First-principles data

Task: estimate the r2SCAN result for Sn4Mn4Pr3 (Immm).
Answer: energy above hull (E_hull) 0.0 meV per atom, density of states at the Fermi energy 0.52 per eV per atom, bare Sommerfeld coefficient 13.4 mJ/(mol K²), calculated density 6.99 g cm⁻³, M_tot (excl. 4f) 0.00 μB per formula unit and formation energy per atom including spin-orbit coupling -0.536 eV per atom

Q: What does r2SCAN give for titanium-zirconium-tungsten metallic glass (39 at.% Ti, 32 at.% Zr and 29 at.% W) (remark: a learned potential made the glass; some cells are partly ordered)?
A: The vibrational entropy at 300 K is 4.38 k_B per atom and the ZPE is 28.3 meV per atom.

Task: estimate the r2SCAN result for Pt3IrLa2Sb4 (P-4m2).
Answer: energy above hull (E_hull) 85 meV per atom, cohesion energy 5.11 eV per atom, density of states at the Fermi energy 0.38 per eV per atom, bare Sommerfeld coefficient 9.0 mJ/(mol K²), calculated density 11.23 g cm⁻³ and formation energy per atom including spin-orbit coupling -0.861 eV per atom

Q: What does r2SCAN give for ε-Al30Mg23?
A: The energy above hull (E_hull) is 1 meV per atom, the cohesion energy is 2.79 eV per atom, the density of states at the Fermi energy is 0.39 per eV per atom, the bare Sommerfeld coefficient is 48.8 mJ/(mol K²) and the calculated density is 2.27 g cm⁻³.

Q: What does r2SCAN give for AuPtLaCa (F-43m)?
A: The energy above hull (E_hull) is 91 meV per atom, the cohesion energy is 4.75 eV per atom, the density of states at the Fermi energy is 0.58 per eV per atom, the bare Sommerfeld coefficient is 5.48 mJ/(mol K²), the calculated density is 9.92 g cm⁻³ and the formation energy per atom including spin-orbit coupling is -0.948 eV per atom.

Q: What does PBEsol+DMFT give for B20 cobalt monosilicide (CoSi)?
A: The linear specific heat coefficient γ is 0.976 mJ/(mol K²).
Experimentally, it has a Sommerfeld coefficient of 1.1 mJ/(mol K²) (B20).

Task: estimate the r2SCAN result for ZnAg3Ba2 (Fmmm).
Answer: energy above hull (E_hull) 12 meV per atom, cohesion energy 2.63 eV per atom, density of states at the Fermi energy 0.68 per eV per atom, bare Sommerfeld coefficient 9.54 mJ/(mol K²) and calculated density 6.24 g cm⁻³

Task: estimate the PBEsol+DMFT result for Ir4RhHf5 (P4/mmm).
Answer: linear specific heat coefficient γ 21.31 mJ/(mol K²)

Q: What does r2SCAN give for RuScAs (Ima2)?
A: The energy above hull (E_hull) is 0.0 meV per atom, the cohesion energy is 5.47 eV per atom, the density of states at the Fermi energy is 0.34 per eV per atom, the bare Sommerfeld coefficient is 2.40 mJ/(mol K²) and the calculated density is 7.59 g cm⁻³.

Task: estimate the r2SCAN result for ordered ZnTe0.125Se0.875 (F-43m).
Answer: CV at 50 K 17.0 J/(mol K), CV at 100 K 33.8 J/(mol K), CV at 200 K 44.8 J/(mol K), CV at 298 K 47.4 J/(mol K), CV at 600 K 49.2 J/(mol K) and CV at 1000 K 49.6 J/(mol K)

Q: What does r2SCAN give for Co3GeSe5 (P2/m)?
A: The energy above hull (E_hull) is 26 meV per atom, the cohesion energy is 3.72 eV per atom, the density of states at the Fermi energy is 0.26 per eV per atom, the bare Sommerfeld coefficient is 5.40 mJ/(mol K²) and the calculated density is 7.13 g cm⁻³.

Q: What does PBEsol give for NaKSe (F-43m)?
A: The orientation-averaged linear thermal expansion coefficient αL(300 K) is 30.38 ×10⁻⁶ K⁻¹, the Grüneisen constant γ at 300 K is 1.475, the constant-pressure heat capacity (Cp) at 300 K is 75.66 J/(mol K) and the entropy at 298.15 K is 126.24 J/(mol K).

Q: What does PBEsol+DMFT give for NiZrHfSi3 (Amm2)?
A: The linear specific heat coefficient γ is 9.972 mJ/(mol K²).

Q: What does r2SCAN give for Ca2Ag5Ga2 (P4/mmm)?
A: The energy above hull (E_hull) is 81 meV per atom, the cohesion energy is 2.92 eV per atom, the density of states at the Fermi energy is 0.45 per eV per atom, the bare Sommerfeld coefficient is 9.54 mJ/(mol K²) and the calculated density is 6.83 g cm⁻³.

Task: estimate the r2SCAN result for Zn5Cu4Rh (P4/mmm).
Answer: energy above hull (E_hull) 25 meV per atom, cohesion energy 3.02 eV per atom, density of states at the Fermi energy 0.26 per eV per atom, bare Sommerfeld coefficient 6.1 mJ/(mol K²) and calculated density 8.99 g cm⁻³

Task: estimate the r2SCAN result for Ga5PdY (P4/mmm).
Answer: energy above hull (E_hull) 25 meV per atom, cohesion energy 3.73 eV per atom, density of states at the Fermi energy 0.34 per eV per atom, bare Sommerfeld coefficient 5.60 mJ/(mol K²) and calculated density 7.02 g cm⁻³

Task: estimate the PBEsol result for Al2CuTa (P4/mmm).
Answer: lowest q = 0 optical phonon frequency ν_opt (minus sign if imaginary) 128.3 cm⁻¹, orientation-averaged linear thermal expansion coefficient αL(300 K) 9.533 ×10⁻⁶ K⁻¹, Grüneisen constant γ at 300 K 1.698, constant-pressure heat capacity (Cp) at 300 K 92.04 J/(mol K) and entropy at 298.15 K 112.04 J/(mol K)

Q: What does PBEsol+DMFT give for W5V4 (I4/mmm)?
A: The linear specific heat coefficient γ is 17.262 mJ/(mol K²).

Q: What does PBEsol+DMFT give for V2HfC2 (Immm)?
A: The linear specific heat coefficient γ is 4.290 mJ/(mol K²).

Q: What does r2SCAN give for Ti6BSe2 (P-62m)?
A: The energy above hull (E_hull) is 6 meV per atom, the cohesion energy is 5.19 eV per atom, the density of states at the Fermi energy is 0.77 per eV per atom, the bare Sommerfeld coefficient is 16.38 mJ/(mol K²) and the calculated density is 5.72 g cm⁻³.

Task: estimate the r²SCAN, harmonic result for TiV2O7 (Pa-3).
Answer: ω_upper/ω_lower of the lowest phonon gap (r2SCAN, 1 if none) 1.07, DFT-r2SCAN zero point energy 73.4 meV per atom and entropy of lattice vibrations at 298 K at the r2SCAN level 205 J/(mol K)

Task: estimate the r2SCAN result for KZr2(AsO4)3 (R-3c).
Answer: CV at 50 K 76 J/(mol K), CV at 100 K 162 J/(mol K), CV at 200 K 274 J/(mol K), CV at 298 K 331 J/(mol K), CV at 600 K 407 J/(mol K) and CV at 1000 K 432 J/(mol K)

Task: estimate the PET-OMAD-S (machine-learned potential) result for copper indium ditelluride (CuInTe2) (R3m).
Answer: lowest q = 0 optical phonon frequency ν_opt (minus sign if imaginary) 27.16 cm⁻¹, orientation-averaged linear thermal expansion coefficient αL(300 K) 8.558 ×10⁻⁶ K⁻¹, linear thermal expansion coefficient perpendicular to the c axis at 300 K 1.343 ×10⁻⁶ K⁻¹, c-axis coefficient of thermal expansion (CTE) at 300 K 22.99 ×10⁻⁶ K⁻¹, Grüneisen constant γ at 300 K 0.877 and constant-pressure heat capacity (Cp) at 300 K 97.52 J/(mol K)
In the lab, CuInTe2 (I-42d) shows a linear thermal expansion coefficient of 9.29 10⁻⁶/K (300 K, quoted from Novikova) and a linear thermal expansion coefficient of 8.6 10⁻⁶/K (300 K, quoted from Petrov and Shtrum). In the lab, CuInTe2 (chalcopyrite, I-42d) shows a linear thermal expansion coefficient of 7.1 10⁻⁶/K (300 K).

Q: What does r2SCAN give for Pt2MnMg (P4/mmm)?
A: The energy above hull (E_hull) is 24 meV per atom, the cohesion energy is 4.89 eV per atom, the density of states at the Fermi energy is 0.26 per eV per atom, the bare Sommerfeld coefficient is 2.40 mJ/(mol K²), the calculated density is 12.87 g cm⁻³ and the formation energy per atom including spin-orbit coupling is -0.781 eV per atom.